| Formula | Space group | System | Theory | Remark | Result | measured |
|---|---|---|---|---|---|---|
| CuNi₃Pt₂ | #12 | - | AM05 | - | calculated band gap 0.00 eV | - |
| SrCu2Sn2 | C2/m | - | r2SCAN | - | electron phonon coupling lambda 0.40; three lowest branches share of lambda 42 %; superconducting temperature 0.18 K; superconducting temperature anisotropic 0.22 K; superconducting temperature by McMillan's formula 0.21 K; superconducting temperature by Allen and Dynes formula 0.21 K | - |
| Ru₂SiZr | #225 | holes | r²SCAN with spin–orbit coupling | The undoped crystal's own electrons and holes change the coefficient by 10 μV/K or more up to 10¹⁹ per cm³ at 600 K and up to 10¹⁹ at 900 K, and the second set's often at heavier doping and lower temperature too. Those values hang on the gap, and on giving electrons and holes the same relaxation time. HSE06 gives these bands a gap of 0.89 eV | Seebeck coefficient at 600 K (doping 1e+18 per cm³) 206 μV/K; Seebeck coefficient at 600 K (doping 1e+19 per cm³) 245 μV/K; Seebeck coefficient at 600 K (doping 1e+20 per cm³) 111 μV/K | - |
| AlLi₃N₂ | #206 | vacancy on the nitrogen sublattice (V_{N}), 8a site (0, 0, 0), most favorable growth conditions for the defect | r²SCAN with HSE06 band edges | - | formation energy with Fermi level at valence band top (charge +3) -2.43 eV; formation energy with Fermi level at valence band top (charge +2) -2.11 eV; formation energy with Fermi level at valence band top (charge +1) -0.99 eV; formation energy with Fermi level at valence band top (charge 0) 3.05 eV; formation energy with Fermi level at valence band top (charge -1) 7.58 eV | - |
| Ba3Th2UN6 | C2/m | - | r2SCAN | - | electrons per atom (filled shells, U 6d) 1.9; band centre from the Fermi level (filled shells, U 6d) -3.30 eV; electrons per atom (filled shells, U 5f) 2.6; band centre from the Fermi level (filled shells, U 5f) -1.65 eV; electrons per atom (filled shells, N 2p) 4.1; band centre from the Fermi level (filled shells, N 2p) -2.71 eV | - |
| CsCuSe | #63 | -1.2% [100] uniaxial strain | r2SCAN | - | lowest optical phonon at the zone centre (negative if imaginary) 22.79 cm⁻¹; mean electronic relative permittivity 4.037; long-wavelength refractive index (mean over directions) 2.009 | - |
| Ru₂Sc₂Y | #127 | - | r2SCAN | - | field gradient Vzz (Y) 10.4 ×10²¹ V/m²; field gradient's asymmetry (Y) 0.00; field gradient Vzz (Sc) 1.09 ×10²¹ V/m²; field gradient's asymmetry (Sc) 0.12; quadrupole coupling size (Sc) 5.77 MHz; highest NQR line (Sc) 1.24 MHz | - |
| AlMg₆Sn | #123 | - | LDA | doubtful: it includes the strain energy of another functional's geometry | energy of formation -0.08 eV per atom | - |
| Nb₂SnTa | #115 | - | Eliashberg theory (on r²SCAN's linear response, with PBEsol's spin-orbit correction) | - | Sommerfeld coefficient γ in r2SCAN, with any correction for spin-orbit coupling 29.09 mJ/(mol K²); superconducting temperature by anisotropic Eliashberg theory in r2SCAN, with any correction for spin-orbit coupling 17.1 K; electron-phonon coupling λ 1.64; superconducting temperature by isotropic Eliashberg theory 16.8 K; spread of the superconducting gap over the Fermi surface in r2SCAN, with any correction for spin-orbit coupling 32 %; London penetration depth without defects in r2SCAN, with any correction for spin-orbit coupling 112 nm | Nb2SnTa (Pm-3n): superconducting temperature 16.4 K |
| Ti10Ga3As3 | P-62m | - | r2SCAN | - | density 5.92 g/cm³; energy above competing phases 2 meV/atom; cohesive energy 4.76 eV/atom; states at Fermi level 0.55 per eV per atom | - |
| AgIrScZr(110) | #216 | 4.7 Å slab | HSE06 | - | density of states within about 0.2 eV of the Fermi level 0.817 states/eV per atom | - |
| SSe₂Sr₆Te₃ | #12 | at 300 kelvin | r²SCAN+rVV10 | - | frequency below which heat is carried (50%) 48 cm-1; frequency below which heat is carried (90%) 105 cm-1 | - |
| FeCuGe | P4/nmm | - | r2SCAN | - | field gradient Vzz (Fe) 1.56 ×10²¹ V/m²; field gradient's asymmetry (Fe) 0.00; field gradient Vzz (Cu) -2.84 ×10²¹ V/m²; field gradient's asymmetry (Cu) 0.00; quadrupole coupling size (Cu) 15.1 MHz; highest NQR line (Cu) 7.56 MHz | - |
| FeZn | Pmma | - | r2SCAN | - | nearest neighbours (Fe–Fe) 2.50 Å; nearest neighbours (Zn–Zn) 2.57 Å | - |
| AlBCaO₄ | #37 | electron transport | HSE06 with spin–orbit coupling | - | highest power factor over relaxation time (300 K) 3.0 ×10¹⁰ W/(m K² s); highest power factor over relaxation time (600 K) 8.4 ×10¹⁰ W/(m K² s); highest power factor over relaxation time (900 K) 15 ×10¹⁰ W/(m K² s) | - |
| N₂SnTi₃(0001) | #194 | - | r2SCAN | - | work function 4.89 eV | - |
| TeSe3O | P1 | - | HSE06 with spin–orbit coupling | - | undoped conductivity over relaxation time (900 K) 0.00020 ×10¹⁸ per Ω m s | - |
| ZnGaON | Pmc21 | - | r2SCAN | - | mean longitudinal polar phonon 72 meV | - |
| C₂Cr₃Ga | #194 | - | r2SCAN | - | wavelength (dip in reflectance) 390 nm; reflectance (dip in reflectance) 43 % | - |
| beta-InSe | - | -1% (0001) biaxial strain | SevenNet-l3i5+D3(BJ) (machine-learned potential) | without LO-TO splitting | top optical phonon 216 cm⁻¹ | unstrained InSe (P63/mmc): highest zone-centre phonon 227 cm⁻¹ (micro-Raman at room temperature) |
| GeMn₂O₄ | #62 | at 600 kelvin | r²SCAN+U | - | frequency below which heat is carried (50%) 59 cm-1; frequency below which heat is carried (90%) 171 cm-1 | - |
| CeInRh | #189 | - | r2SCAN | - | mean Bader basin volume (Ce) 21.0 Å³; mean Bader basin volume (Rh) 24.0 Å³; mean Bader basin volume (In) 21.9 Å³ | - |
| Ba₂O₆TaY | #12 | - | r2SCAN | - | mean electron mass 0.72 electron masses | - |
| Gd | R-3m | - | r2SCAN | - | width of hyperbolic range 0.00 eV; mean interband ε2 from 800 to 2500 nm 31 | - |
| Ga₂RhZn₃ | #71 | - | r2SCAN | - | density 7.635 g/cm³; mean distance to the nearest neighbour 2.567 Å; lattice constant a 2.777 Å; lattice constant b 4.175 Å; lattice constant c 16.45 Å; mean distance from the Zn site to its first shell of neighbours 3.056 Å | - |
| AgBaCaZn | #38 | - | PBEsol | - | energy of formation -0.20 eV per atom | - |
| Hf2TiNiPd3As4 | Pm | - | r2SCAN | - | volume 16.9 Å³ per atom | - |
| AgMg2AlS4 | I-42m | - | r²SCAN+rVV10 | - | elongation of the equilibrium shape 1.08; flatness of the equilibrium shape 1; share of the equilibrium shape on its main form of face 42 %; mean surface energy of the equilibrium shape 0.78 J/m²; formation energy of a 5 nm particle -1.147 eV per atom; sphericity of the equilibrium shape 0.94 | - |
| B₆Co₄Fe₃Ni₁₆(111) | #216 | - | r2SCAN | - | adsorption energy of whole H2O in r2SCAN -0.84 eV | - |
| Ba₂GeInPd₄ | #164 | - | r2SCAN | - | electrons per atom (filled shells, Ba 5p) 6.0; band centre from the Fermi level (filled shells, Ba 5p) -13.87 eV; electrons per atom (filled shells, Pd 4d) 9.5; band centre from the Fermi level (filled shells, Pd 4d) -2.96 eV; electrons per atom (filled shells, In 5s) 1.3; band centre from the Fermi level (filled shells, In 5s) -5.95 eV | - |
| CoRbS₃Sc | #11 | - | r2SCAN | - | calculated band gap 0.79 eV | - |
| Fm-3m PbSe(100) on Ia-3 In2O3(100) | - | - | r²SCAN+rVV10 with HSE06 band edges | - | valence offset (film less substrate) 3.09 eV; conduction offset (film less substrate) 0.798 eV | - |